{"formula": "AgFe2Se3", "sg": "No. 62", "xc": "DFT-r2SCAN", "density [g cm⁻³]": 5.38, "energy above the convex hull of competing phases [meV per atom]": 11, "atomisation energy per atom [eV/atom]": 3.65}
{"formula": "Y2Pd3Ge4", "sg": "No. 64", "xc": "DFT-r2SCAN", "optical absorption per unit volume of a small spherical particle in water between 400 and 700 nm [μm²/μm³]": 18, "optical absorption per unit volume of a small spherical particle in water between 700 and 1350 nm [μm²/μm³]": 4.9}
{"formula": "non-crystalline Ta2O5–TiO2–La2O3 (37.8 mol% Ta2O5, 42.5 mol% TiO2, 19.7 mol% La2O3)", "xc": "r2SCAN+rVV10", "remark": "a learned potential made the glass; this method failed its lab check; its conductivities tend to be low", "κAF at 100 K [W m-1 K-1]": 0.373, "κAF at 150 K [W m-1 K-1]": 0.510, "κAF at 200 K [W m-1 K-1]": 0.610, "κAF at 250 K [W m-1 K-1]": 0.683, "κAF at 400 K [W m-1 K-1]": 0.804, "κAF at 500 K [W m-1 K-1]": 0.843}
{"formula": "ZnMoO4", "sg": "No. 13", "case": "tin-on-molybdenum substitution (Sn_Mo), 1 in every 4 substituted", "xc": "RS-DDH", "theoretical max. energy gap near EF [eV]": 2.194, "theoretical E_LUMO − E_HOMO [eV]": 2.194, "net magnetic moment of the simulation cell (spin only) [μB]": 2, "maximum site-projected spin moment [μB]": 0.733, "experiment": "undoped ZnMoO4 (P2/c): band gap = 3.17 eV (powder, diffuse reflectance)"}
{"formula": "KBa2PaO5", "sg": "No. 71", "xc": "DFT-r2SCAN", "Pa–O nearest-neighbor distance [Å]": 2.18, "Ba–O nearest-neighbor distance [Å]": 2.57, "K–O nearest-neighbor distance [Å]": 3.27}
{"formula": "Na2AgAuO2", "sg": "No. 69", "xc": "HSEsol", "ΔEf [eV/atom]": -0.81}
{"formula": "HoAu2", "sg": "No. 139", "xc": "DFT-r2SCAN", "ρλ figure of merit along the worst transport axis [×10⁻¹⁶ Ω m²]": 16.6}
{"formula": "Au7P10I", "sg": "P-62m", "xc": "DFT-r2SCAN", "effective mass of electrons in the (001) plane [m_e]": 0.25, "c-axis electron effective mass [m_e]": 0.17}
{"formula": "Ba2ZrPdO6", "sg": "No. 225", "xc": "DFT-PBEsol", "remark": "doubtful", "mean electronic dielectric constant ε∞": 7.004, "average κL at 300 K [W m-1 K-1]": 8.088, "isotopically pure lattice thermal conductivity κ_pure at 300 K, averaged over x, y and z [W m-1 K-1]": 8.173, "long-wavelength refractive index n∞ averaged over polarisation directions": 2.647}
{"formula": "(100)-oriented Ca3Ga2Si3O12 garnet surface", "case": "terminated by a half-occupied layer of CaSi over 2 O", "xc": "DFT-r2SCAN", "surface energy averaged over both terminations [J/m^2]": 1.69, "average of the principal surface stresses (mean of both faces, tension positive) [N/m]": 0.2}
{"formula": "MoO3-II", "sg": "P21/m", "case": "P substituting for Mo, 6.25% P", "xc": "rVV10", "theoretical max. energy gap near EF [eV]": 1.503, "theoretical E_LUMO − E_HOMO [eV]": 0.334, "experiment": "undoped MoO3 (Pnma): band gap = 2.9 eV"}
{"formula": "CaLaMgAl2Si3O12(OH)", "sg": "P21/m", "xc": "DFT-r2SCAN", "ε_inf": 3.08, "ε0 − ε∞": 10.1, "optical index n": 1.75, "double refraction": 0.022, "optical reflectivity at photon energies below Eg": 0.075, "electronic polarizability [Å³ per formula unit]": 22.7}
{"formula": "CaCuP2O7", "sg": "No. 14", "case": "T = 300 K", "xc": "DFT-r2SCAN", "phonon frequency at 50% of cumulative κ_lat (grain size 100 nm) [cm-1]": 71, "phonon frequency at 90% of cumulative κ_lat (grain size 100 nm) [cm-1]": 198}
{"formula": "CsRb5Au2Br4", "sg": "C2/m", "xc": "DFT-r2SCAN", "mean electronic dielectric constant ε∞": 2.783, "long-wavelength refractive index n∞ averaged over polarisation directions": 1.668}
{"formula": "wurtzite BeO", "sg": "No. 186", "xc": "r2SCANh", "theoretical band gap [eV]": 9.56, "experiment": "band gap = 10.6 eV"}
{"formula": "K2Na2IrO4", "sg": "P21/c", "case": "(10-2) surface, ending in K over Na", "xc": "DFT-r2SCAN", "local moment on the iridium atoms nearest the surface [μB]": 1.16}
{"formula": "Sr2NiRhO6", "sg": "No. 87", "case": "T = 300 K", "xc": "r2SCAN+U", "phonon frequency at 50% of cumulative κ_lat (grain size 100 nm) [cm-1]": 98, "phonon frequency at 90% of cumulative κ_lat (grain size 100 nm) [cm-1]": 379}
{"formula": "Sr2Au2Sn3", "sg": "No. 63", "xc": "DFT-r2SCAN", "R(450 nm) [%]": 53, "R(550 nm) [%]": 54, "R(633 nm) [%]": 50, "R(650 nm) [%]": 49}
{"formula": "LaRuSi", "sg": "No. 129", "xc": "r2SCAN+rVV10", "work of adhesion to the MgO(001) surface from r2SCAN with the rVV10 van der Waals correction [J/m^2]": 0.54, "excess energy per unit area of the interface with MgO(001) (r²SCAN with rVV10 nonlocal correlation) [J/m^2]": 1.31, "wetting ratio Wad/2γ with MgO(001) (r²SCAN+rVV10)": 0.46}
{"formula": "Y3O4Br", "sg": "Cmcm", "case": "interstitial O", "xc": "r2SCAN with HSE06 band edges", "remark": "further charges may be stable", "zero-phonon line (ZPL) for hole capture at q = -1 [eV]": 2.93, "relaxation energy for hole capture in charge state -1 [eV]": 2.49}
{"formula": "LaScGa2", "sg": "P4/mmm", "case": "+1% uniaxial strain along [001], other dimensions held", "xc": "DFT-HSE06", "softest optical mode frequency at q = 0 (negative if unstable) [cm-1]": 83.89}
{"formula": "NiIrCuSn", "sg": "F-43m", "xc": "DFT-r2SCAN", "real part ε1 of the complex permittivity for 633 nm light": -1.7, "Im(ε) at 633 nm": 12}
{"formula": "NbAu5", "sg": "No. 65", "case": "uniaxial [001] strain of -2.4%", "xc": "TM", "density of electronic states g(E) within roughly 0.2 eV on either side of the Fermi level [states/eV per atom]": 0.832, "energy relative to the unstrained structure [meV per atom]": 1.697, "applied uniaxial stress (σ > 0 for tension) [GPa]": -1.328}
{"formula": "Ga2Al3PSb4", "sg": "No. 160", "xc": "DFT-r2SCAN", "lattice parameter a [Å]": 4.257, "c [Å]": 52.19, "density [g cm⁻³]": 4.491, "average nearest-neighbour interatomic distance [Å]": 2.570}
{"formula": "W(110)–ML MoSSe (S side down) interface", "xc": "r2SCAN+rVV10", "remark": "the sheet didn't stay whole", "unrelaxed interfacial cleavage energy [J/m^2]": 2.06, "sheet-to-surface distance [Å]": 2.25, "work function Φ of the contact [eV]": 5.02, "vacuum level shift on adding the 2D layer [eV]": -0.626}
{"formula": "BaY2ZnO5", "sg": "Pnma", "xc": "DFT-r2SCAN", "band center of the strongest IR absorption [cm-1]": 305, "highest infrared intensity among the vibrational modes [km/mol]": 1407, "total infrared intensity [km/mol]": 6948, "highest polar longitudinal optical phonon frequency [cm-1]": 603}
{"formula": "MnUCl6", "sg": "No. 163", "xc": "r2SCAN+U+rVV10", "magnetic polarization J [T]": 0.37}
{"formula": "I4/mmm Pt2Si(100) on P-4m2 InGaAs2(100) [zincblende (110)]", "xc": "r2SCAN+rVV10", "remark": "this method failed a lab check: work of separation", "W_sep [J/m^2]": 1.66}
{"formula": "Gd2HfO5", "sg": "Cmcm", "xc": "DFT-HSE06", "theoretical band gap [eV]": 5.43}
{"formula": "NaPrTe2", "sg": "No. 227", "xc": "r2SCAN+rVV10 shifted to the HSE06 gap", "remark": "4f levels left out", "refractive index n (λ → ∞)": 2.66, "ε_inf": 7.08, "RI at 589 nm": 3.10, "energy at which direct absorption first reaches 1 per micrometre [eV]": 2.30, "theoretical offset of the absorption onset above the band gap [eV]": 0.67, "energy at which direct absorption first reaches 10 per micrometre [eV]": 2.60}
{"formula": "RbLiO", "sg": "No. 129", "xc": "DFT-HSE06", "effective mass of electrons [m_e]": 0.52}
{"formula": "Ti3TaCo4Ge4", "sg": "Pmm2", "xc": "DFT-PBEsol", "cell volume per atom [Å³ per atom]": 13.4}